DFT results

formula & symmetry & case & functional & remark & formation energy from the elements [eV/atom] & experiment \\
\hline
Ni(N$_2$H$_4$)$_3$(NO$_3$)$_2$ & P-3c1, #165 & - & r2SCAN+rVV10 & - & -0.4 & Ni(N2H4)3(NO3)2 (phase not stated): formation enthalpy -448.7 kJ/mol (298 K) \\
HfZrPd4In2 & P-6m2 & - & hybrid DFT (HSE06) & doubtful: it includes the strain energy of another functional's geometry & -0.8 & - \\
CuPtSe4 & C2/m & - & r2SCAN+rVV10 & - & -0.2 & - \\
rhombohedral Bi$_2$Te$_3$ & - & non-spin-polarized & r2SCAN+D4 & - & -0.3 & Bi2Te3 (R-3m): formation enthalpy -79.21 kJ/mol (powder, 298 K, EMF of concentration cells) \\
Ti$_6$CuSn$_2$ & P-62m, #189 & - & r2SCAN+SOC & - & -0.2 & - \\
Hf$_6$CoCu & I4/mmm, #139 & - & DFT (r2SCAN) & - & -0.1 & - \\
claudetite (As$_2$O$_3$) & - & - & DFT (PBEsol) & - & -1.2 & formation enthalpy -654.7 kJ/mol (298.15 K, critical compilation of thermochemical measurements) \\
Cu4Ge & P4/nbm & - & hybrid DFT (HSE06) & - & 0.1 & - \\
Ca$_3$NiZn$_3$ & C2/m, #12 & - & DFT (r2SCAN) & - & -0.2 & - \\
BaNb$_4$O$_5$F & P4/mmm, #123 & - & DFT (r2SCAN) & - & -2.7 & - \\
Sc$_3$MgN & P2$_1$/m, #11 & - & DFT (r2SCAN) & - & -0.8 & - \\
Zr$_2$CrFe$_3$ & P6$_3$/mmc, #194 & - & DFT (r2SCAN) & - & -0.1 & - \\